Calculated properties

Q: What does vdW-DF-C09 give for ZrNbCu2Sn4 (Cm, monoclinic)?
A: The mean density of states in a window of roughly ±0.4 eV centred on E_F is 0.341 states/eV per atom.

Q: What does WC give for Y2BiTe (P4/mmm, tetragonal)?
A: The mean density of states in a window of roughly ±0.4 eV centred on E_F is 0.411 states/eV per atom.

Q: What does DFT (r2SCAN) give for L21 Co2FeAl?
A: The mean density of states in a window of roughly ±0.4 eV centred on E_F is 0.347 states/eV per atom, the spin polarization near the Fermi level is 5.27 % and the maximum local spin moment is 2.905 μB.
As measured, CoFe0.5Al0.5 (Pm-3m) has an ordered moment of 2.68 μB (film, 10 nm, for Fe, 300 K, XMCD sum rules).

Task: estimate the DFT (r2SCAN) result for Pd substituting for Au in Ba2AuCu (Pmc21) (1 in 8).
Answer: mean density of states in a window of roughly ±0.4 eV centred on E_F 0.647 states/eV per atom